Q: What does r2SCAN+rVV10 with HSE06 band edges give for Pm-3m YZn(111) on P63/mmc WSe2(0001) (remark: this method failed a lab check: a barrier's change between two metals on one substrate)?
A: The ΦBn is 0.38 eV and the ΦBp is 1.04 eV.

Q: What does GAM give for rhombohedral Rb3K2CuAs2 (R-3m, No. 166)?
A: The elastic tensor component C44 is 4.07 GPa, the highest Γ-point phonon frequency of the simulation cell is 207.1 cm-1, the Poisson's ratio (Voigt–Reuss–Hill average) is 0.299, the longitudinal wave velocity of the polycrystalline aggregate is 2.652 km/s, the polycrystalline shear wave velocity is 1.419 km/s and the θD from the mean sound velocity is 142.7 K.

Q: What does DFT-r2SCAN give for rhombohedral Hf2WCr3 (R-3m, No. 166)?
A: The total magnetic moment per atom is 0.01 Bohr magnetons per atom.

Task: estimate the DFT-r2SCAN result for La4MgIn3 (I4/mmm).
Answer: ΔHf -0.52 eV per atom

Q: What does DFT-PBEsol give for hexagonal Pt3Sn (P-6m2, No. 187)?
A: The ρ is 18.14 g/cm^3, the energy above the convex hull of competing phases is 53 meV/atom and the density of states at the Fermi energy is 0.44 per eV per atom.

Task: estimate the r2SCAN+rVV10 result for PtAl(110) on a Ca3PN(110) substrate (remark: this method failed a lab check: work of separation).
Answer: interface separation energy 2.74 J m⁻²

Q: What does DFT-r2SCAN give for orthorhombic ordered Hf1.5Zr1.5N4 (Pmmn, No. 59) (temperature: 300)?
A: The κph ∥ c (300 K, BTE, r2SCAN) is 5.88 W m-1 K-1.

Task: estimate the DFT-PBEsol result for the (001) facet of orthorhombic Hf6Fe5Co (Immm, No. 71) (6.6 Å slab).
Answer: nearest-neighbor distance averaged over all atoms 2.620 angstrom, height difference between the highest and lowest nuclei in the film 4.450 angstrom and shortest interatomic distance 2.549 angstrom

Q: What does r2SCAN with spin–orbit coupling give for Ta5Fe4Ru (P4/mmm)?
A: The MAE per unit volume is 2.41 MJ/m³, the magnetocrystalline anisotropy (MCA) is 0.55 meV per magnetic atom, the μ₀H_a is 16 T, the magnetic hardness parameter is 4.74, the theoretical (BH)_max is 27 kJ/m³ and the spin-only saturation magnetization μ₀M_s is 0.37 T.

Q: What does r2SCAN+rVV10 give for monoclinic Na3NpSb2Se6 (C2/m, No. 12)?
A: The hole effective mass mh* at 4° to the [101] axis is 4.5 m_0 and the hole effective mass along b is 29 m_0.

Task: estimate the B3LYP result for orthorhombic SbVO4 (Cmc2_1, No. 36) (same cell size and shape as SbNbO4).
Answer: calculated minimum direct band gap 3.446 eV

Task: estimate the DFT-r2SCAN result for monoclinic Ag3Sc2SnSe6 (C2/m, No. 12).
Answer: ωp 1.82 eV, r.m.s. Fermi speed 3.85 ×10⁵ m/s, ρ·λ 61.7 ×10⁻¹⁶ Ω m², minimum plasma frequency 1.13 eV, Drude plasma energy (maximum over directions) 2.10 eV and product of resistivity and electron mean free path along the most favourable axis 45.7 ×10⁻¹⁶ Ω m²

Q: What does r2SCAN+rVV10 give for TiAl(001) on an IrO2(110) substrate?
A: The interface separation energy is 5.89 J m⁻², the minimum atom–atom distance between film and substrate is 1.92 angstrom and the junction contact potential is -1.36 eV.

When Ti2N (P42/mnm) is measured, the volume is 12.37 Å³/atom (diffraction).
Task: estimate the r2SCAN+SOC result for epsilon-Ti2N (P4_2/mnm, No. 136).
Answer: average volume per atom 12.3 A^3/atom

Task: estimate the DFT-PBEsol result for trigonal Cd3Zn3S5Se (P3m1, No. 156) (same cell size and shape as Mg3Zn3S5Se) (remark: doubtful).
Answer: mean high-frequency relative permittivity 6.432 and polarization-averaged long-wavelength refractive index 2.536

Q: What does r2SCAN+rVV10 give for orthorhombic K3InP2 (Ibam, No. 72)?
A: The VB1–VB2 splitting is 0.00 eV.